DFT results

formula	symmetry	method	average volume per atom [Å³/atom]	expt.
BaBiO3	R3	HSE	18.1	BaBiO3 (C2/m): volume = 16.42 Å³/atom (diffraction)